DFT results

At the HSE06 level, ordered Al₀.₅In₀.₅ in Fdd2, No. 43 shows a calculated band gap of 0.00 eV.
At the r2SCAN level, KRhIO₆ in P312, No. 149 shows a Vzz at the I nucleus of 9.53 ×10²¹ V/m², an asymmetry parameter of the electric field gradient at I of 0.10, a magnitude of the I quadrupole coupling constant of 159 MHz, a position of the highest-frequency peak in the iodine NQR spectrum of 47.5 MHz, a Vzz at the O nucleus of -13.5 ×10²¹ V/m² and an asymmetry parameter of the electric field gradient at O of 0.94.
At the r2SCAN level, Ca₃Rh₇B₂ in R3̄m, No. 166 shows a L* value of 84, a CIELAB a* (+ red, − green) of 1, a b* coordinate in CIELAB colour space of 12 and a chroma (C*ab) of 12.
According to r2SCAN, CaCuBN in P4/nmm, No. 129 has a ħω_p (intraband, unscreened) of 4.20 eV, a lowest principal unscreened plasma frequency of 2.08 eV, a lowest plasmon excitation energy of 12.92 eV, a LSPR quality factor −ε′/ε″ (λ = 633 nm) of 0.33, a percentage of solar radiation absorbed by an opaque slab of 46 % and a T_vis of a 10 nm film of 73 %.
At the r2SCAN level, InB₃PBi₃ in Pmm2, No. 25 shows a N(E) within ~0.2 eV of EF of 0.191 states/eV per atom.
At the r2SCAN+rVV10 level, MgTe in P63/m shows a Mg RMS displacement per axis at 298 K of 0.163 angstrom and a Te RMS displacement per axis at 298 K of 0.163 angstrom.
At the r2SCAN level, Zn₂V₂O₇ in P1̄, No. 2 shows a volume of 12.3 A^3/atom. Experiment gives Zn2V2O7 (C2/m) a volume of 12.71 Å³/atom (diffraction).
According to r2SCAN, Sc₄SbAs₂Se in P2/m, No. 10 has an As 4s orbital occupancy per atom of 1.6, a centre of gravity of the occupied As 4s states with respect to the Fermi energy of -11.45 eV, an As 4p orbital occupancy per atom of 4.1, a centre of gravity of the occupied As 4p states with respect to the Fermi energy of -3.33 eV, a Se 4p orbital occupancy per atom of 4.8 and a centre of gravity of the occupied Se 4p states with respect to the Fermi energy of -4.55 eV.
At the r2SCAN level, Sc3Rh4As4 in Immm shows a ħω_p of 2.72 eV, an RMS Fermi velocity of 3.40 ×10⁵ m/s, a product of electrical resistivity ρ and carrier mean free path λ of 24.4 ×10⁻¹⁶ Ω m², a smallest principal plasma frequency of 2.02 eV, a highest plasma frequency ωp in any direction of 3.35 eV and a resistivity–mean free path product along the best axis of 16.9 ×10⁻¹⁶ Ω m².
At the r2SCAN level, Sr₃Cu₂Sn₄ in C2/m, No. 12 shows a volume of 28.8 A^3/atom.
According to r2SCAN, the DyPdIn (112̄1) surface in P6̄2m, No. 189 (2 Pd termination above 2 Dy) has a WF of 3.61 eV.
According to PBEsol, VMnFeZn in F-43m (remark: doubtful) has a D_calc of 8.145 g/cm³, an avg. NN distance rNN of 2.468 angstrom, a unit-cell parameter a of 5.700 angstrom and an average nearest-neighbor distance at the 8-coordinate Zn site of 2.468 angstrom.
At the r2SCAN+U level, MgNiTi₂O₆ in R3, No. 146 shows a highest lattice vibrational frequency of 780 cm-1, a highest LO phonon frequency at Γ of 780 cm-1, a phonon band center of 392 cm-1, a Debye temperature from the mean phonon frequency of 752 K, a widest gap in the phonon density of states of 0 cm-1 and a vibrational energy at 0 K of 72.9 meV atom⁻¹.
According to r2SCAN+U+rVV10, the ordered W₀.₅Mo₀.₅O₃ (100) surface in P2₁/m, No. 11 has a surface formation energy of 0.22 J/m².
According to r2SCAN, ordered LiBa₀.₅Sr₀.₅As₀.₅P₀.₅ in P3m1, No. 156 has an electron band mass of 0.56 m_0.
According to r2SCAN, Sm₂BiO₂ in I4/mmm, No. 139 has a G-modulus of 34.9 GPa, a Young's modulus E of 90.3 GPa, a Poisson's ratio σ of 0.29, a D_calc of 8.37 g/cm³, a bulk modulus (K) of 71.5 GPa and a universal anisotropy of 0.65.
According to r2SCAN + SOC, RbAgTiF₆ in P312, No. 149 has a VB spin splitting of 2 meV and a spin-splitting energy ΔE (CB) of 0.00 meV.
At the r2SCAN level, TiSiS in P4/nmm, No. 129 shows an elastic stiffness constant C11 of 284 GPa, an elastic stiffness constant C12 of 82.9 GPa, an elastic stiffness constant C13 of 72.5 GPa, an elastic stiffness constant C33 of 223 GPa, an elastic stiffness constant C44 of 91.0 GPa and an elastic stiffness constant C66 of 130 GPa.
At the r2SCAN+rVV10 level, ordered Mg₀.₅Zn₀.₅Se in Pnma, No. 62 (remark: elastically unstable) shows an elastic stiffness constant C44 of 7.3 GPa, an elastic stiffness constant C55 of -1.1 GPa and an elastic stiffness constant C66 of 13.5 GPa.
At the GFN1-xTB (tight binding) level, Ga3Al2AsNP3 in C2221 (+1.5% biaxial strain in the (001) plane) shows an E_strain of 2.826 meV atom⁻¹ and an average in-plane normal stress (+ tensile, − compressive) of 1.496 GPa.
At the r2SCAN level, the Zr–W complex (Zr_Hf–W_Hf) in monoclinic HfO₂ (remark: some electrons of W_Hf–Zr_Hf(-3) may be the host's own) shows a (−1/−3) level relative to the valence band maximum of 4.47 eV.
According to HSE06, an O vacancy (V_O) in CaAlO(BO₃) in Ccc2, No. 37 (site 8d at 0.15 0.37 0.73) (remark: further charges may be stable; From another starting structure this defect rearranged the whole cell, so a lower form exists, its energies are upper limits, and its levels may be wrong) has a (+2/0) level relative to the valence band maximum of 3.56 eV and a (+2/0) level's depth below the conduction band minimum of 3.02 eV.
According to r2SCAN+U and HSE06, Mg₂FeRuO₆ in R3, No. 146 has a peak electromechanical coupling k² of the shear thickness mode of 7.9 %, a highest transverse thin-film piezoelectric coefficient e31,f of 0.95 C/m² and a maximum thin-film energy harvesting figure of merit of 4.9 GPa.
According to HSE06 + SOC, the interface of In₀.₅₆₂₅Al₀.₄₃₇₅As₀.₃₇₅P₀.₆₂₅ with In₀.₃₇₅Al₀.₆₂₅As₀.₂₅P₀.₇₅, coherently strained to (001)-oriented GaAs has a conduction band offset ΔEc (positive if lower in In₀.₅₆₂₅Al₀.₄₃₇₅As₀.₃₇₅P₀.₆₂₅) of -0.101 eV, a valence band offset ΔEv (positive if lower in In₀.₃₇₅Al₀.₆₂₅As₀.₂₅P₀.₇₅) of 0.235 eV, a calculated bandgap of In₀.₅₆₂₅Al₀.₄₃₇₅As₀.₃₇₅P₀.₆₂₅ of 1.946 eV and a calculated bandgap of In₀.₃₇₅Al₀.₆₂₅As₀.₂₅P₀.₇₅ of 2.080 eV.
At the r2SCAN+rVV10 level, Al₀.₉₅La₀.₀₅O₁.₅ glass (remark: a learned potential made the glass) shows a specific heat capacity in the harmonic approximation at 500 K of 0.921 J g⁻¹ K⁻¹ and a specific heat capacity in the harmonic approximation at 600 K of 0.969 J g⁻¹ K⁻¹.
According to r2SCAN with HSE06's opening, amorphous SiO₂/largely crystalline HfO₂ with an oxide layer whose cations are 75% Ta and 25% Lu (remark: a learned potential made the glass) has a calculated band gap of the slab of 4.727 eV.
At the r2SCAN level, the CuRhSiS₄ (101) surface in Imma, No. 74 (Si termination above Cu, from the bulk band edges) shows a surface ionization potential of 5.25 eV.
According to r2SCAN, the Tb₂MgGe₂ (100) surface in P4/mbm, No. 127 (Mg termination above Ge and, on the other side, Ge termination above Tb) has a surface energy averaged over both terminations of 1.28 J/m² and a mean tensile surface stress averaged over in-plane directions of 0.8 N/m.
At the r2SCAN level, Mg₂CdNd in Fm3̄m, No. 225 shows a total magnetic moment per atom of 0.94 μ_B/atom.
According to r2SCAN+rVV10, montroydite (HgO) in Pnma, No. 62 has a volume of 16.0 A^3/atom. In experiments on it, the volume is 16.07 Å³/atom (diffraction).
At the r2SCAN+rVV10 level, a Cr₃C₂(001)/CeO₂(110) stack shows a shortest nearest-neighbour distance across the interface of 1.89 angstrom and an interface dipole potential of 1.45 eV.
According to r2SCAN, Mn₂Ga in I4/mmm, No. 139 has a largest sphere-integrated spin magnetic moment of 3.68 Bohr magnetons.